{"compound": "monoclinic W2Mo5 intermetallic", "space_group": "C2/m", "method": "r2SCAN", "E above hull [meV per atom]": 3, "crystal binding energy relative to isolated atoms [eV per atom]": 6.30, "Fermi-level density of states [per eV per atom]": 0.51, "γ_band [mJ/(mol K²)]": 8.47, "mass per unit volume [g/cm3]": 12.79, "formation energy per atom including spin-orbit coupling [eV per atom]": 0.005}
{"compound": "cubic V6FeCo intermetallic", "space_group": "Pm-3", "method": "r2SCAN", "E above hull [meV per atom]": 4, "crystal binding energy relative to isolated atoms [eV per atom]": 4.80, "Fermi-level density of states [per eV per atom]": 0.66, "γ_band [mJ/(mol K²)]": 12.48, "mass per unit volume [g/cm3]": 7.05}
{"compound": "triclinic Pd3AuGa intermetallic", "space_group": "P-1", "method": "r2SCAN", "E above hull [meV per atom]": 43, "crystal binding energy relative to isolated atoms [eV per atom]": 4.10, "Fermi-level density of states [per eV per atom]": 0.39, "γ_band [mJ/(mol K²)]": 4.65, "mass per unit volume [g/cm3]": 12.64, "formation energy per atom including spin-orbit coupling [eV per atom]": -0.389}
{"compound": "orthorhombic Hf3Ni4As4 (hafnium nickel arsenide)", "space_group": "Immm", "system": "double counting: fixed, bands: pbesol, kelvin: 600", "method": "PBEsol+DMFT at 600 K with a fixed double counting", "percentage of magnetic-ion-derived states at the poorer edge of the DMFT gap Eg, reported as 0 if Eg is zero or set by a wide band [%]": 0.00, "electronic heat capacity coefficient by DMFT [mJ/(mol K²)]": 10.9}
{"compound": "a-Si0.51Al0.49O1.048N0.471", "method": "r2SCAN+rVV10", "remark": "a learned potential made the glass", "vibrational entropy (300 K) [k_B per atom]": 1.49, "vibrational zero-point energy [meV per atom]": 100}
{"compound": "cubic rubidium hexachlorostannate (Rb2SnCl6)", "space_group": "Fm-3m", "method": "r2SCAN+rVV10", "vibrational contribution to the entropy at 50 K [J/(mol K)]": 69.3, "vibrational contribution to the entropy at 100 K [J/(mol K)]": 158.4, "vibrational contribution to the entropy at 200 K [J/(mol K)]": 285.3, "vibrational contribution to the entropy at 298 K [J/(mol K)]": 368.1, "vibrational contribution to the entropy at 600 K [J/(mol K)]": 520.2, "vibrational contribution to the entropy at 1000 K [J/(mol K)]": 633.6, "measured": "standard entropy = 377.6 J/(mol K) (298.15 K, low-temperature calorimetry)"}
{"compound": "Gd2NBr3", "space_group": "P-1", "method": "r2SCAN+rVV10", "vibrational contribution to the entropy at 50 K [J/(mol K)]": 37.2, "vibrational contribution to the entropy at 100 K [J/(mol K)]": 94.2, "vibrational contribution to the entropy at 200 K [J/(mol K)]": 174.0, "vibrational contribution to the entropy at 298 K [J/(mol K)]": 227.4, "vibrational contribution to the entropy at 600 K [J/(mol K)]": 326.4, "vibrational contribution to the entropy at 1000 K [J/(mol K)]": 402.0}
{"compound": "tetragonal TaNi2Si2 (tantalum nickel silicide)", "space_group": "I4/mmm", "method": "PBEsol+DMFT", "electronic specific-heat coefficient γ [mJ/(mol K²)]": 4.885}
{"compound": "Sc4Pt2ZnGa", "space_group": "R-3m", "method": "r2SCAN", "E above hull [meV per atom]": 29, "crystal binding energy relative to isolated atoms [eV per atom]": 4.91, "Fermi-level density of states [per eV per atom]": 0.44, "γ_band [mJ/(mol K²)]": 8.40, "mass per unit volume [g/cm3]": 8.10, "formation energy per atom including spin-orbit coupling [eV per atom]": -0.929}
{"compound": "tetragonal VPd2Au intermetallic", "space_group": "P4/mmm", "method": "PBEsol+DMFT", "electronic specific-heat coefficient γ [mJ/(mol K²)]": 12.448}
{"compound": "monoclinic Y3Rh2Ge4 (yttrium rhodium germanide)", "space_group": "C2/m", "method": "r2SCAN", "E above hull [meV per atom]": 11, "crystal binding energy relative to isolated atoms [eV per atom]": 5.27, "Fermi-level density of states [per eV per atom]": 0.51, "γ_band [mJ/(mol K²)]": 10.80, "mass per unit volume [g/cm3]": 7.13}
{"compound": "TiMnIr", "space_group": "Imma", "method": "PBEsol+DMFT", "electronic specific-heat coefficient γ [mJ/(mol K²)]": 17.724}
{"compound": "1T-niobium disulphide (NbS2)", "method": "PBEsol+DMFT", "electronic specific-heat coefficient γ [mJ/(mol K²)]": 5.415, "measured": "NbS2 (2H, P63/mmc): Sommerfeld coefficient = 18 mJ/(mol K²) (approximate value)"}
{"compound": "orthorhombic NbRh3Zn2 intermetallic", "space_group": "Cmmm", "method": "r2SCAN", "E above hull [meV per atom]": 15, "crystal binding energy relative to isolated atoms [eV per atom]": 4.86, "Fermi-level density of states [per eV per atom]": 0.29, "γ_band [mJ/(mol K²)]": 4.08, "mass per unit volume [g/cm3]": 10.37}
{"compound": "orthorhombic MgScZrS4 (magnesium scandium zirconium sulfide)", "space_group": "Imma", "method": "r2SCAN", "E above hull [meV per atom]": 47, "crystal binding energy relative to isolated atoms [eV per atom]": 5.21, "Fermi-level density of states [per eV per atom]": 0.37, "γ_band [mJ/(mol K²)]": 6.09, "mass per unit volume [g/cm3]": 3.17}
{"compound": "Y2Zn2Se", "space_group": "R-3m", "method": "r2SCAN", "E above hull [meV per atom]": 16, "crystal binding energy relative to isolated atoms [eV per atom]": 3.81, "Fermi-level density of states [per eV per atom]": 0.76, "γ_band [mJ/(mol K²)]": 8.90, "mass per unit volume [g/cm3]": 5.82}
{"compound": "orthorhombic Zr2Ti2Fe2As3 (zirconium titanium iron arsenide)", "space_group": "Imm2", "method": "PBEsol+DMFT", "electronic specific-heat coefficient γ [mJ/(mol K²)]": 76.347}
{"compound": "monoclinic Sr3IrIn3 intermetallic", "space_group": "C2/m", "method": "r2SCAN", "E above hull [meV per atom]": 37, "crystal binding energy relative to isolated atoms [eV per atom]": 3.31, "Fermi-level density of states [per eV per atom]": 0.60, "γ_band [mJ/(mol K²)]": 9.87, "mass per unit volume [g/cm3]": 6.16, "formation energy per atom including spin-orbit coupling [eV per atom]": -0.495}
{"compound": "tetragonal La3Au2Zn intermetallic", "space_group": "P4/mmm", "method": "r2SCAN", "E above hull [meV per atom]": 38, "crystal binding energy relative to isolated atoms [eV per atom]": 4.02, "Fermi-level density of states [per eV per atom]": 0.75, "γ_band [mJ/(mol K²)]": 10.62, "mass per unit volume [g/cm3]": 9.09, "formation energy per atom including spin-orbit coupling [eV per atom]": -0.684}
{"compound": "orthorhombic Mo2Co5Rh intermetallic", "space_group": "Amm2", "method": "PBEsol+DMFT", "electronic specific-heat coefficient γ [mJ/(mol K²)]": 33.800}
{"compound": "cubic BaSi6 (barium silicide)", "space_group": "Im-3m", "method": "r2SCAN", "E above hull [meV per atom]": 76, "crystal binding energy relative to isolated atoms [eV per atom]": 4.41, "Fermi-level density of states [per eV per atom]": 0.28, "γ_band [mJ/(mol K²)]": 4.55, "mass per unit volume [g/cm3]": 3.31}
{"compound": "tetragonal SnMg2GeP4", "space_group": "I-4", "method": "r2SCAN", "Cv (T = 50 K) [J/(mol K)]": 38.4, "Cv (T = 100 K) [J/(mol K)]": 88.8, "Cv (T = 200 K) [J/(mol K)]": 152.0, "Cv (T = 298 K) [J/(mol K)]": 175.2, "Cv (T = 600 K) [J/(mol K)]": 192.8, "Cv (T = 1000 K) [J/(mol K)]": 196.8}
{"compound": "monoclinic CuNb3O8 (copper niobium oxide)", "space_group": "P2_1/c", "method": "r2SCAN", "vibrational contribution to the entropy at 50 K [J/(mol K)]": 16, "vibrational contribution to the entropy at 100 K [J/(mol K)]": 60, "vibrational contribution to the entropy at 200 K [J/(mol K)]": 157, "vibrational contribution to the entropy at 298 K [J/(mol K)]": 240, "vibrational contribution to the entropy at 600 K [J/(mol K)]": 420, "vibrational contribution to the entropy at 1000 K [J/(mol K)]": 565}
{"compound": "tetragonal NbNi8RhAl2 intermetallic", "space_group": "P4/mmm", "method": "r2SCAN", "E above hull [meV per atom]": 34, "crystal binding energy relative to isolated atoms [eV per atom]": 5.10, "Fermi-level density of states [per eV per atom]": 0.65, "γ_band [mJ/(mol K²)]": 18.2, "mass per unit volume [g/cm3]": 8.55}
{"compound": "monoclinic CoNi2Se4 (cobalt nickel selenide)", "space_group": "C2/m", "system": "(010) biaxial strain, ε = +1%", "method": "PBEsol+DMFT", "electronic specific-heat coefficient γ [mJ/(mol K²)]": 13.580}
{"compound": "a-Ge34Se66", "method": "r2SCAN+rVV10", "remark": "a learned potential made the glass", "vibrational entropy (300 K) [k_B per atom]": 4.76, "vibrational zero-point energy [meV per atom]": 28.7}
{"compound": "Ba3In4Al2", "space_group": "C2/m", "method": "r2SCAN", "E above hull [meV per atom]": 45, "crystal binding energy relative to isolated atoms [eV per atom]": 3.03, "Fermi-level density of states [per eV per atom]": 0.54, "γ_band [mJ/(mol K²)]": 11.52, "mass per unit volume [g/cm3]": 4.93}
{"compound": "CuGa2 with 3/14 substitution of Ga atoms by Sn", "method": "r2SCAN", "volumetric change from elements to compound [%]": -6.91, "formation enthalpy [eV/atom]": -0.0247, "energy above competing phases [eV/atom]": 0.048}
{"compound": "PdNi5", "space_group": "P-3m1", "system": "(10-10) surface, 6.6 Å film", "method": "PBEsol+DMFT", "electronic specific-heat coefficient γ [mJ/(mol K²)]": 154.74}
{"compound": "tetragonal Rh4Zn2GaGe (rhodium zinc gallium germanide)", "space_group": "P4/mmm", "method": "r2SCAN", "E above hull [meV per atom]": 1, "crystal binding energy relative to isolated atoms [eV per atom]": 4.55, "Fermi-level density of states [per eV per atom]": 0.17, "γ_band [mJ/(mol K²)]": 3.20, "mass per unit volume [g/cm3]": 10.64}
{"compound": "MnNiCuGa", "space_group": "F-43m", "method": "r2SCAN", "E above hull [meV per atom]": 41, "crystal binding energy relative to isolated atoms [eV per atom]": 3.90, "Fermi-level density of states [per eV per atom]": 0.43, "γ_band [mJ/(mol K²)]": 4.04, "mass per unit volume [g/cm3]": 8.25}
{"compound": "Y2CoZn", "space_group": "P21/m", "method": "r2SCAN", "E above hull [meV per atom]": 82, "crystal binding energy relative to isolated atoms [eV per atom]": 3.78, "Fermi-level density of states [per eV per atom]": 0.72, "γ_band [mJ/(mol K²)]": 6.80, "mass per unit volume [g/cm3]": 5.71}